| Formula | Space group | Case | Functional | Remark | Result | experimental value |
|---|---|---|---|---|---|---|
| Ho$_{3}$Cu$_{2}$Ga$_{3}$ | Cmcm | - | r2SCAN | - | K$_{0}$ 86 GPa | - |
| FeSO$_{3}$ | Pnma | - | r²SCAN+U | - | total magnetic moment per atom 0.00 μB/atom | - |
| CaTh$_{3}$N$_{4}$ | Pm$\bar{3}$m | - | r²SCAN+rVV10 | - | enthalpy of formation -1.73 eV per atom | - |
| Hf$_{4}$NiCuP$_{2}$ | Pm | - | r2SCAN | - | density of states at the Fermi level with spin-orbit coupling 0.62 per eV per atom; binding energy per atom relative to free atoms (SOC included) 5.86 eV per atom | - |
| Na$_{2}$HI | P4/mmm | - | HSE06 | - | calculated density 2.604 g/cm^3; average distance from each atom to its closest neighbor 3.001 Å; a 4.298 Å; unit-cell parameter c 6.002 Å; avg. NN distance at the I site (6 neighbors) 3.026 Å | - |
| Sc$_{2}$VTe$_{4}$ | C2/m | - | r2SCAN | - | total magnetic moment per atom 0.00 μB/atom | - |
| Y$_{2}$PdCuAl$_{4}$ | Amm2 | - | r2SCAN | - | G-modulus 58.7 GPa; E 146 GPa; Poisson ratio 0.24; calculated density 5.11 g/cm^3; bulk modulus of elasticity 91.7 GPa; elastic anisotropy index Aᵁ 0.79 | - |
| Sc2(SeO3)(SeO4)(TeO3) | P21/c | - | r2SCAN | - | b-axis hole effective mass 5.9 mₑ; hole effective mass m$_{h}$* at 18° to the [10$\bar{1}$] axis 9.0 mₑ; hole effective mass m$_{h}$* at 17° to the [101] axis 12 mₑ | - |
| glassy Ga$_{0.4}$In$_{0.32}$Zn$_{0.28}$O$_{1.36}$ | - | - | r²SCAN+rVV10 | a learned potential made the glass | mass density (ρ) 5.827 g/cm^3; E 105.364 GPa; mean cationic coordination number ⟨CN⟩ 4.768; avg. bond length 2.008 Å; ΔE$_{form}$ -1.808 eV per atom | - |
| Sc$_{5}$Ge$_{2}$Se$_{2}$ | Cmce | - | r2SCAN | - | Sc 3d PDOS at E$_{F}$ (states/eV/Sc atom) 0.92; Ge 4s PDOS at E$_{F}$ (states/eV/Ge atom) 0.005; Ge 4p PDOS at E$_{F}$ (states/eV/Ge atom) 0.075; Se 4p PDOS at E$_{F}$ (states/eV/Se atom) 0.034 | - |
| cubic RbMgCl$_{3}$ | - | ε$_{biax}$ = +1% in the (110) plane, all other strains zero | AK13 | - | calculated direct band gap 6.979 eV | - |
| BaLaTe$_{4}$ | C2/m | - | r²SCAN+rVV10 | - | F$_{vib}$ including zero-point energy at 50 K 15 meV/atom; F$_{vib}$ including zero-point energy at 100 K 6 meV/atom; F$_{vib}$ including zero-point energy at 200 K -27 meV/atom; F$_{vib}$ including zero-point energy at 298 K -72 meV/atom; F$_{vib}$ including zero-point energy at 600 K -254 meV/atom; F$_{vib}$ including zero-point energy at 1000 K -555 meV/atom | - |
| MnCo$_{3}$Al$_{2}$ | P4/mmm | - | r2SCAN | - | gravimetric heat capacity at constant volume (298 K) 0.457 kJ/(kg K) | - |
| Pb$_{2}$Cd$_{2}$S$_{3}$Te | Pm | neutral tellurium on the sulfur site (site 2 of 3), pure-element reservoirs, 32-atom supercell | r²SCAN+rVV10 | - | E$_{form}$ 0.75 eV | - |
| Hf$_{6}$Sn$_{3}$C$_{4}$ | P$\bar{6}$m2 | - | r2SCAN | - | G-modulus 98 GPa; E 242 GPa | - |
| a-Co$_{28}$Fe$_{60}$Zr$_{12}$ | - | - | r2SCAN | a learned potential made the glass | mass density (ρ) 7.81 g/cm^3 | - |
| TaWIr$_{10}$ | C2/m | - | r2SCAN | - | DOS near E$_{F}$ (about ±0.4 eV) 0.593 states/eV per atom | - |
| GeSbSe | C2/m | - | r²SCAN+rVV10 | - | mean atomic volume 28.4 Å³/atom | - |
| YNiGaAl3 | Cmcm | - | r2SCAN | - | average Bader charge of Y 1.53 e; average Bader charge of Ni -3.04 e; average Bader charge of Ga -0.71 e; average Bader charge of Al 0.74 e | - |
| MnIrPtAl | F$\bar{4}$3m | - | LDA | - | enthalpy of formation -0.54 eV per atom | - |
| Ti$_{6}$PtSn | Pm$\bar{3}$ | - | r2SCAN | - | mean atomic volume 16.8 Å³/atom | - |
| Rb2Ge2S5 | C2/c | - | r²SCAN+rVV10 | - | enthalpy of formation -0.92 eV per atom | - |
| Sr$_{2}$PtSn$_{2}$ | C2/m | - | r2SCAN | - | average Bader charge of Sr 1.36 e; average Bader charge of Pt -1.52 e; average Bader charge of Sn -0.60 e | - |
| rutile SnO2 | P42/mnm | at 600 K | r2SCAN | - | median mean free path (MFP) of heat-conducting phonons 31 nm; median group speed of heat-conducting phonon modes 3.7 km s⁻¹; median τ$_{ph}$ (heat carriers) 7.9 ps | - |
| orthorhombic Bi$_{2}$WO$_{6}$ | Pca2$_{1}$ | - | PBE | - | enthalpy of formation -1.70 eV per atom | formation enthalpy -1441 kJ/mol (oxide-melt solution calorimetry) |
| rock-salt LaBi(100)/monoclinic HgCdO$_{2}$(100) | - | - | r²SCAN+rVV10 | this method failed a lab check: work of separation | work of separation 1.33 J/m2 | - |
| wurtzite-stannite Cu$_{2}$MgSiSe$_{4}$ | - | - | r2SCAN | - | rms displacement of Cu along the a axis at 298 K 0.134 Å; b-axis RMS displacement of Cu at 298 K 0.138 Å; rms displacement of Cu along c at 298 K 0.127 Å; rms displacement of Mg along the a axis at 298 K 0.121 Å; b-axis RMS displacement of Mg at 298 K 0.128 Å; rms displacement of Mg along c at 298 K 0.122 Å | - |
| Ba$_{2}$Ti$_{3}$Se$_{8}$ | C2/m | - | PBEsol | doubtful: the gap is so narrow that the bands may be inverted | orientationally averaged effective hole mass (harmonic average) 0.358 mₑ | - |
| Fm-3m ScB12(110) on P-4m2 InGaAs2(100) [zincblende (110)] | - | - | r²SCAN+rVV10 | - | d$_{min}$ (film–substrate) 2.03 Å; interface dipole Δ 0.95 eV | - |
| Sc2Zr5O13 | R3 | - | r2SCAN | - | electron Fröhlich coupling constant 5.10; binding energy of the electron polaron 404 meV; hole polaron coupling constant (Froehlich alpha) 5.02; h⁺ polaron binding energy 399 meV; effective LO phonon energy ħω_LO 73 meV | - |
| Hf$_{5}$GaSn$_{3}$ | P6$_{3}$/mcm | - | r2SCAN | - | hafnium phonon band centre 113 1/cm; gallium phonon band centre 192 1/cm; tin phonon band centre 140 1/cm | - |
| amorphous Co89P6B5 | - | - | r2SCAN | a learned potential made the glass; some cells are partly ordered | constant-volume specific heat (harmonic approximation, 100 K) 0.235 kJ/(kg K); constant-volume specific heat (harmonic approximation, 150 K) 0.321 kJ/(kg K); constant-volume specific heat (harmonic approximation, 200 K) 0.368 kJ/(kg K); constant-volume specific heat (harmonic approximation, 250 K) 0.395 kJ/(kg K); constant-volume specific heat (harmonic approximation, 300 K) 0.411 kJ/(kg K); constant-volume specific heat (harmonic approximation, 400 K) 0.429 kJ/(kg K) | - |